Pb₂RaBrF₅ (space group No. 129) / r²SCAN / volume 19.7 Å³ per atom
CaBaTe₂ (space group No. 166), free holes / HSE06 + SOC / Seebeck coefficient at 600 K (doping 1e+18 per cm³) 540 μV/K / Seebeck coefficient at 600 K (doping 1e+19 per cm³) 345 μV/K / Seebeck coefficient at 600 K (doping 1e+20 per cm³) 170 μV/K / Seebeck coefficient at 600 K (doping 1e+21 per cm³) 55 μV/K
Gd₂CN₃I (space group No. 65) / r²SCAN / shear modulus 41.6 GPa / Young's modulus 107 GPa / Poisson ratio 0.29 / density 6.71 g/cm³ / hydrostatic bulk modulus 84.0 GPa / universal anisotropy index 0.41
SnThNa₂Te₄ (space group No. 10) / HSE06 / calculated least direct gap 1.32 eV / calculated band gap with spin-orbit coupling 1.10 eV / calculated least direct gap with spin-orbit coupling 1.28 eV
kesterite SnZnAgCuSe₄ / r²SCAN / formation energy -0.44 eV per atom
Al₅CuPtLa (space group No. 44) / r²SCAN / states at the Fermi level 0.31 per eV per atom
Cr₇NiO₁₂ (space group No. 161) / r2SCAN+U / field gradient Vzz (Ni) 3.95 ×10²¹ V/m² / field gradient's asymmetry (Ni) 0.75 / quadrupole coupling size (Ni) 15.5 MHz / highest NQR line (Ni) 8.44 MHz
Ba5SeS4 (space group Immm), at 600 K / r2SCAN+rVV10 / frequency below which heat is carried (50%) 35 cm-1 / frequency below which heat is carried (90%) 85 cm-1
hexagonal diamond Si (space group P63/mmc), +1.5% biaxial strain in the (0001) plane, other dimensions held / EDIP (force field) (remark: without LO-TO splitting) / highest zone-center phonon frequency 624 cm⁻¹ [expt.: unstrained Si (4-layer polytype, P63/mmc): highest zone-centre phonon = 516 cm⁻¹ (powder, Raman at room temperature)]
Mn₃Si₄ (space group No. 139) / r2SCAN + SOC / magnetic anisotropy constant 0.12 MJ/m³ / spin magnetisation 0.13 T
SrFeSi (space group P4/nmm) / r2SCAN+rVV10 / states at the Fermi level 0.38 per eV per atom
AsTe₂ (space group No. 62) / r2SCAN+rVV10 / interband ε2 (0.5 eV) 58 / interband ε2 (0.75 eV) 38 / interband ε2 (1 eV) 17 / interband ε2 (1.25 eV) 11 / interband ε2 (1.5 eV) 10 / interband ε2 (2 eV) 12
CsBaAu3H6 (space group R3) / HSE06 / calculated least direct gap 3.43 eV / calculated band gap with spin-orbit coupling 3.16 eV / calculated least direct gap with spin-orbit coupling 3.19 eV
ZnS(110)/TiN interface / r²SCAN / interface energy 1.52 J/m²
Pb₃Si₅ (space group No. 121), on the lattice of Sn3Si5 / HSE06 / lowest optical phonon at the zone centre (negative if imaginary) 48.07 cm⁻¹
SnHfMg₁₄ (space group No. 38) / r²SCAN / shear modulus 22.0 GPa / Young's modulus 56.9 GPa / Poisson ratio 0.29 / density 2.97 g/cm³ / hydrostatic bulk modulus 46.1 GPa / universal anisotropy index 0.44